(H3O)GeCl3 in R3 | r2SCAN+D4 | volume per atom 20.6 Å³ per atom
ilmenite sodium bismuthate | HSE06 hybrid DFT | calculated direct band gap 2.73 eV
Sr4OI6 in P63mc | the Bethe-Salpeter equation (on r2SCAN's bands) | Bethe-Salpeter binding energy E_b of the first singlet exciton 0.575 eV | energy of the first bright exciton relative to the lowest singlet exciton 108 meV | energy difference ΔE between the first non-dark singlet state and the lowest singlet state 80 meV | total oscillator strength of the lowest bright exciton 0.28 per nm³ | oscillator strength of the first bright exciton along its strongest polarization direction 0.4 per nm³
KYSe2 in R-3m | r2SCAN+rVV10, with polar phonons by Feynman's polaron | phonon-renormalized hole mass (Fröhlich polaron) 1.003 m0
BaMn2Sn2 in I4/mmm | r2SCAN meta-GGA | theoretical density 6.06 g/cm^3 | energy relative to competing phases -19 meV per atom | energy of cohesion 3.44 eV/atom | DOS(E_F) 0.14 per eV per atom
SnSi in F-43m | r2SCAN+rVV10 | volume per atom 27.0 Å³ per atom
Ba2FeBe3As4 in P4/nmm | r2SCAN meta-GGA | theoretical density 5.40 g/cm^3 | energy relative to competing phases 4 meV per atom | energy of cohesion 3.91 eV/atom | DOS(E_F) 0.04 per eV per atom
Zn2BeSe3 in Imm2 | HSE06 hybrid DFT | calculated bandgap energy 3.03 eV
TiAg in P-3m1 | DFT (PBEsol) | density of states N(E) averaged over approximately E_F ± 0.2 eV 0.865 states/eV per atom | Fermi-surface average of v_F 2.425 10⁵ m/s | Drude ħω_p (rms average over x, y and z) 2.966 eV | Drude plasma frequency for light polarized in the basal plane 2.961 eV | bare c-axis plasma frequency ω_p,c 2.977 eV | product of resistivity and electron mean free path, averaged over directions 15.59 10⁻¹⁶ Ω m²
Ti2Ni5Pt in C2/c | r2SCAN meta-GGA | theoretical density 10.03 g/cm^3 | energy relative to competing phases 13 meV per atom | energy of cohesion 5.34 eV/atom | DOS(E_F) 0.15 per eV per atom
half-Heusler LiAlSi, +2% biaxial strain in the (110) plane | r2SCAN meta-GGA (remark: without LO-TO splitting) | ω_max(Γ) 370 cm-1
BaPdGe in P213 | r2SCAN meta-GGA | theoretical density 6.66 g/cm^3 | energy relative to competing phases -106 meV per atom | DOS(E_F) 0.22 per eV per atom
Be2Ge in Fm-3m | r2SCAN meta-GGA | minimum optical phonon frequency ω_min at the Γ point (imaginary modes negative) 372.7 cm-1
K3Ni4Co2Te6 in Immm | r2SCAN meta-GGA | theoretical density 5.63 g/cm^3 | energy relative to competing phases 61 meV per atom | energy of cohesion 3.38 eV/atom | DOS(E_F) 0.51 per eV per atom
Mg2Au in Pnma | r2SCAN meta-GGA | volume per atom 19.0 Å³ per atom [experiment: volume 19.01 Å³/atom (diffraction)]
Si: the Si(001) surface with 3 F added, structure 4ed240 | PBEsol | E − E_initial -1.38 eV
LaScSi in I4/mmm | r2SCAN meta-GGA | theoretical density 4.56 g/cm^3 | energy relative to competing phases -27 meV per atom | energy of cohesion 4.91 eV/atom | DOS(E_F) 0.55 per eV per atom
dolomite-type barium titanium borate, temperature: 300 | Boltzmann equation in PET-OMat (on a structure that the potential relaxed and DFT didn't) | phonon mean free path at which the normalized cumulative κ_L reaches 0.5 (BTE with an MLFF, T = 300 K) 2.0 nm
SrPtCd2 in Cmcm | r2SCAN meta-GGA | volume-normalized absorption cross-section of a small spherical particle in water, averaged over λ = 700–1350 nm 5.8 μm² per μm³ | volume-normalized absorption cross-section of a small spherical particle in water, averaged over λ = 400–700 nm 23.4 μm² per μm³
Mg2MoO4Br2 in Amm2 | DFT (PBE) | calculated direct band gap 3.59 eV
Sr2Fe2O5 in Pmc21 | r2SCAN meta-GGA | highest magnetic moment on any atom 3.74 μB | saturation magnetisation μ_0M_s 0.00 T | energy of the lowest non-ferromagnetic order relative to the ferromagnetic state -285 meV per magnetic atom [experiment: Sr2Fe2O5 (Pnma): ordered moment 4.5 μB (for Fe, 77 K)]
W2CoP3 in R-3m | r2SCAN meta-GGA | ΔH_f -0.29 eV/atom
SrCu2SnSe4 (copper strontium tin selenide) in Ama2 | r2SCAN meta-GGA | theoretical density 5.36 g/cm^3 | energy relative to competing phases 26 meV per atom | energy of cohesion 3.70 eV/atom
rutile magnesium fluoride in P42/mnm, at 6 GPa | DFT (PBEsol) (remark: without LO-TO splitting) | ω_max(Γ) 542 cm-1 [experiment: MgF2 (rutile, P42/mnm) at ambient pressure: highest zone-centre phonon 511.2 cm⁻¹ (single crystal, 300 K, Raman spectroscopy)]